First-principles data

crystal  space group  case  method  remark  result  experiment
CsMnN2  Cmce  -  r²SCAN  -  mean field temperature 732 K; Curie Weiss temperature -197 K; magnon bandwidth 489 meV  -
BaSnO3 (100) covered by ThOSe (001), fit 3  -  -  r²SCAN+rVV10  -  work of separation 0.864 J/m²; shortest distance across 2.05 Å; interface dipole 1.16 eV  -
Rh2Zn5  Pbam  -  r²SCAN  -  mean interband ε2 from 800 to 2500 nm 16  -
CsCrTeO6  P312  at 5 GPa  mTASK  -  magnetic moment 0.11 μB per atom  -
LuCrF6  Fm-3m  -  r²SCAN+U shifted to the HSE06 gap  -  onset of direct absorption at 10 per μm 7.02 eV; direct absorption at 589 nm 0.00 per μm; efficiency of an ideal solar cell 0.5 μm thick by direct absorption 0.0 %  -
SnSi3  P-6m2  +1% uniaxial strain along [0001], other dimensions held  r²SCAN  -  density of states within about 0.2 eV of the Fermi level 0.097 states/eV per atom; energy relative to the unstrained cell 1.267 meV/atom; uniaxial stress, positive in tension 1.758 GPa  -
La5Sn2P2  Cmce  -  r²SCAN+rVV10  -  states at the Fermi level per eV per atom of its element (La 5d) 1.09; states at the Fermi level per eV per atom of its element (La 4f) 0.083; states at the Fermi level per eV per atom of its element (Sn 5s) 0.011; states at the Fermi level per eV per atom of its element (Sn 5p) 0.18; states at the Fermi level per eV per atom of its element (P 3p) 0.066  -
Li2ZrP2  P-3m1  -  r²SCAN  -  permittivity at 633 nm (ε1) 5.8; permittivity at 633 nm (ε2) 18  -
Sr2ZnAsN  P21/m  -  r²SCAN+SOC  The undoped crystal's own electrons and holes change the coefficient by 10 μV/K or more up to 10¹⁸ per cm³ at 900 K, and the second set's often at heavier doping and lower temperature too. Those values hang on the gap, and on giving electrons and holes the same relaxation time. r2SCAN usually makes a gap too narrow  undoped Seebeck coefficient (best conducting, 600 K) 728 μV/K; undoped Seebeck coefficient (best conducting, 900 K) 498 μV/K; undoped Seebeck coefficient (second, 600 K) -409 μV/K; undoped Seebeck coefficient (second, 900 K) -268 μV/K; undoped Seebeck coefficient (third, 600 K) -184 μV/K; undoped Seebeck coefficient (third, 900 K) -218 μV/K  -
ordered Mg0.4Cd0.6Se  I-4m2  -  r²SCAN+rVV10  -  electrons per atom (filled shells, Cd 4d) 10; band centre from the valence band top (filled shells, Cd 4d) -7.61 eV; electrons per atom (filled shells, Se 4p) 5.3; band centre from the valence band top (filled shells, Se 4p) -1.78 eV  -
C9H9ClN2O2  P-1  -  r²SCAN+rVV10  -  shear modulus 6.0 GPa; Young's modulus 15.9 GPa; Poisson ratio 0.32; density 1.62 g/cm³; hydrostatic bulk modulus 14.0 GPa; universal anisotropy index 5.1  -
TiAu6Al  C2/m  -  r²SCAN  -  field gradient Vzz (Ti) 2.00 ×10²¹ V/m²; field gradient's asymmetry (Ti) 0.54; quadrupole coupling size (Ti) 12.0 MHz; highest NQR line (Ti) 2.49 MHz; field gradient Vzz (Al) 1.22 ×10²¹ V/m²; field gradient's asymmetry (Al) 0.98  -
MgIn2GeN4  Pc  -  r²SCAN  -  volume 13.5 Å³ per atom  -
GaAl2SnSe6  C2/c  -  r²SCAN+rVV10  -  sizes of spin moments (with spin-orbit coupling, Sn) 0.16 μB  -
Cu3AgTiTe4  I222  -  r²SCAN  -  volume 24.9 Å³ per atom  -
Mg2RhIn3  Pmma  -  r²SCAN  -  bulk modulus 60 GPa  -
Rb2TiF8  C2/m  -  r²SCAN  -  electron mass (along c) 26 m_e; electron mass (along b) 35 m_e  -
CsRbFeCl4  P-1  -  r²SCAN+U+rVV10 shifted to the HSE06 gap  -  refractive index at long wavelengths 1.66; electronic permittivity 2.75; refractive index at 589 nm 1.68; birefringence at long wavelengths 0.013; birefringence at 589 nm 0.014; Abbe number 40  -
GeRuO4  Cmmm  -  LDA  -  calculated band gap 0.00 eV  -
HoCoGe2  Cmcm  -  r²SCAN  -  wavelength (dip in reflectance) 530 nm; reflectance (dip in reflectance) 38 %  -
Ga4Al4AsPSb6  Cm  at 6 GPa  r²SCAN  -  density of states within about 0.4 eV of the Fermi level 0.037 states/eV per atom  -
Ca2IrAuN  P4/mmm  -  r²SCAN  -  states at the Fermi level per eV per atom of its element (Ca 3d) 0.30; states at the Fermi level per eV per atom of its element (Ir 5d) 0.37; states at the Fermi level per eV per atom of its element (Au 5d) 0.033; states at the Fermi level per eV per atom of its element (N 2p) 0.20  -
Y4GaSe3  Pm-3m  -  r²SCAN  -  permittivity at 633 nm (ε1) -1.0; permittivity at 633 nm (ε2) 7.5  -
La2IrAl3  R-3m  -  r²SCAN  -  reflectance (450 nm) 53 %; reflectance (550 nm) 58 %; reflectance (633 nm) 61 %; reflectance (650 nm) 61 %  -
potassium niobate (KNbO3)  P4mm  -3% uniaxial strain parallel to [001]  PBEsol  without LO-TO splitting  highest zone-center phonon 545 cm⁻¹  unstrained KNbO3 (orthorhombic perovskite, Amm2): highest zone-centre phonon = 602 cm⁻¹ (ceramic, 300 K, Raman scattering)
Cs2AgU3Se8  Cm  -  r²SCAN+rVV10  -  electrons per atom (filled shells, Cs 5p) 6.0; band centre from the Fermi level (filled shells, Cs 5p) -8.71 eV; electrons per atom (filled shells, Ag 4d) 9.8; band centre from the Fermi level (filled shells, Ag 4d) -3.47 eV; electrons per atom (filled shells, U 6d) 2.4; electrons per atom (filled shells, U 5f) 2.9  -
Ba2GeAs2  P21/c  -  r²SCAN+SOC  The undoped crystal's own electrons and holes change the coefficient by 10 μV/K or more up to 10¹⁸ per cm³ at 600 K and up to 10¹⁹ at 900 K, and the second set's often at heavier doping and lower temperature too. Those values, of which some even have their sign reversed, hang on the gap, and on giving electrons and holes the same relaxation time. r2SCAN usually makes a gap too narrow. HSE06 gives these bands a gap of 0.91 eV  undoped Seebeck coefficient (600 K) -230 μV/K; undoped Seebeck coefficient (900 K) -195 μV/K  -
YZn (100) deposited on Pd3P2S8 (0001)  -  -  r²SCAN+rVV10 with HSE06 band edges  this method failed a lab check: a barrier's change between two metals on one substrate  electron barrier 0.89 eV; hole barrier 1.64 eV  -
Ga5AlAs4Sb2  Pmm2  -  PBEsol  -  calculated widest gap near the Fermi level 0.207 eV; calculated gap between filled and empty levels 0.207 eV  -
ordered GaSe0.5S0.5  Cm  -  r²SCAN+D3(BJ)  -  density 4.473 g/cm³; mean distance to the nearest neighbour 2.383 Å; lattice constant a 10.02 Å; lattice constant b 3.694 Å; lattice constant c 5.242 Å; β of the conventional cell 106.7 °  -
Zr6RhAu  Pm-3  -  r²SCAN  -  permittivity at 633 nm (ε1) -11; permittivity at 633 nm (ε2) 30  -
wurtzstannite copper cadmium germanium sulfide  -  -  r²SCAN  -  bulk modulus 76 GPa  -